Simulation summary

compound, space group, system, theory, result, measured
TaCdS2, P6_3/mmc, -, r²SCAN+rVV10, width of the clear window above the lowest plasmon 0.08 eV; width of the hyperbolic range of photon energy 0.23 eV; chroma C* 11; lightness L* 59; redness a* -4; yellowness b* -10, -
P2Se3, P2_1/c, +2.4% uniaxial strain along [100], PBE+D3(BJ), "energy relative to the unstrained cell 2.063 meV/atom; uniaxial stress, positive in tension 1.301 GPa", -
BiBeCl5, P21/c, -, r²SCAN+rVV10, density 3.71 g/cm³; energy above competing phases 58 meV/atom; cohesive energy 3.23 eV/atom, -
ordered InTe0.25Se0.25S0.5, Cm, "ultrathin sheet, 2 layers", PBE+D3(BJ), cleavage energy 0.3 J/m², -
Sn2SI2, R-3m, -, "r²SCAN, averaged at 300 K", mean hole mass 0.25 mₑ, -
shandite-type Sn2Ni3S2, -, -2.4% uniaxial strain along [0001], DFT (PBEsol), lattice constant a 5.473 Å; lattice constant c 12.72 Å; density 7.214 g/cm³; mean distance to the nearest neighbour 2.305 Å; shortest distance from Sn to its first shell of neighbours 2.643 Å; longest distance from Sn to its first shell of neighbours 2.779 Å, "unstrained Sn2Ni3S2 (R-3m): a = 5.471, c = 13.209 Å (powder neutron diffraction at room temperature); unstrained Sn2Ni3S2 (rhombohedral, R-3m): density 6.97 g/cm³ (calculated from X-ray cell)"
ThH2Br2, P-3m1, start: r²SCAN, GW (G0W0 from r²SCAN), calculated band gap 4.1 eV, -
maslovite (PtBiTe), -, -, isotropic Eliashberg theory in PBEsol, superconducting temperature by isotropic Eliashberg theory 0.9 K, PtBiTe (pyrite type): superconducting temperature 1.15 K